| Compound | Symmetry | experiment | Theory | Remark | Result |
|---|---|---|---|---|---|
| Be1 F6 Na1 Rb2 | Fm3̄m, #225 | - | PBEsol | doubtful: the average over energy may be far from the value at the Fermi level itself, and can even change the other way | density of states within about 0.2 eV of the Fermi level 1.376 states/eV per atom |
| La4Pd7Au | P-1 | - | r2SCAN | - | mean Bader charge (La) 1.49 e; mean Bader charge (Pd) -0.75 e; mean Bader charge (Au) -0.67 e |
| double perovskite barium magnesium tungstate | Fm3̄m, #225 | volume 13.35 Å³/atom (diffraction) | r2SCAN+SOC | - | volume 13 Å³ per atom |
| YAsOSe2 | P4/nmm | - | r2SCAN + spin-orbit coupling | - | valence spin splitting 0.00 meV; valence spin splitting coefficient α 0.00 eV Å; conduction spin splitting 0.00 meV; conduction spin splitting coefficient α 0.00 eV Å |
| Al1 Co2 Sn1 Zn2 | Amm2, #38 | - | MACE-MPA-0 (machine-learned potential) | - | energy of formation -0.1 eV per atom |
| Im-3m Mo(110) on P-3m1 PtS2(0001) | - | - | r2SCAN+rVV10 | - | shortest distance across 2.35 Å; interface dipole -0.720 eV |
| P3 Y2 Zr1 | I4/mmm, #139 | - | HSE06 | without LO-TO splitting | top optical phonon 340 cm⁻¹ |
| ZnGa2GeN4 | I-42m | - | derived from AMSET without the carriers' screening of phonons (r2SCAN's bands fitted to HSE06's, with spin-orbit coupling), and from the phonons' Boltzmann equation (r2SCAN) | - | peak figure of merit with holes at 600 K for the lattice scaled from 300 K 0.0247 |
| Hg1 Se2 Ta1 | P6̄m2, #187 | - | r2SCAN+rVV10 | - | energy of formation -0.6 eV per atom |
| ordered In₀.₈Al₀.₂N | R3m, #160 | - | MACE-MPA-0 (machine-learned potential) | - | shear modulus (Hill average) 51.74 GPa; Young's modulus (Hill average) 136.3 GPa; elastic constant C11 202.1 GPa; elastic constant C12 84.62 GPa; elastic constant C13 75.36 GPa; elastic constant C33 250.4 GPa |
| β-SrCN2 | R-3m | - | r2SCAN | - | r2SCAN gap without the coupling 3.55 eV |
| Co2 Rb1 Sb2 | I4/mmm, #139 | - | r2SCAN | - | bulk modulus 29 GPa |